Sc₃Zn (I4/mmm) by PET-OMat-S (machine-learned potential) → lowest optical phonon at the zone centre (negative if imaginary) 85.40 cm⁻¹
Tb₄N₂Se₃ (C2/m) by r2SCAN meta-GGA (remark: without LO-TO splitting) → highest zone-center phonon 653 cm-1
K₂Pd₃As (R-3m) by r2SCAN meta-GGA → states at the Fermi level per eV per atom of its element (Pd 4d) 0.23, states at the Fermi level per eV per atom of its element (As 4s) 0.002, states at the Fermi level per eV per atom of its element (As 4p) 0.44
Ag₅(PO₄)F₂ (Amm2), electron transport by HSE06 + spin-orbit coupling → Seebeck coefficient at 600 K (doping 1e+18 per cm³) -482 μV/K, Seebeck coefficient at 600 K (doping 1e+19 per cm³) -287 μV/K, Seebeck coefficient at 600 K (doping 1e+20 per cm³) -116 μV/K
α-Hg3S2Cl2 (I213) by r2SCAN+rVV10 → volume 25.5 Å³/atom [experiment: volume = 25.52 Å³/atom (diffraction)]
Mo4RuSi3 (I4/mcm), (101) surface by r2SCAN meta-GGA → surface energy 2.25 J/m2
GaAl2PAs2 (P3m1) by DFT-LDA → volume 21.6 Å³/atom
CuMgCoO₄ (Imma), 600 K by r2SCAN+U → lattice thermal conductivity 17 W/(m K), isotopically pure lattice thermal conductivity 17 W/(m K), lattice thermal conductivity in 100 nm grains 9.9 W/(m K), lattice thermal diffusivity 4.4 mm²/s, isochoric heat capacity 3.86 MJ/(m³ K), heat capacity weighted anharmonic linewidth percent of frequency 1.4
Ca₂GeSiN₄ (I-42m) by r2SCAN meta-GGA → formation energy -0.77 eV/atom
MnScInBr₆ (P312) by r2SCAN+U+rVV10 → electron mass (in the ab plane) 5.0 m_e, electron mass (along c) 3.8 m_e
La₄GeSe₃ (I4/mmm) by r2SCAN+rVV10 → elastic constant (C11) 176 GPa, elastic constant (C12) 19.5 GPa, elastic constant (C13) 19.2 GPa, elastic constant (C33) 171 GPa, elastic constant (C44) 24.4 GPa, elastic constant (C66) 26.2 GPa
Tl₄US₄ (C2/m) by r2SCAN+rVV10 → energy above hull 0.0 meV/atom, cohesive energy 4.02 eV/atom, density 7.86 g/cm³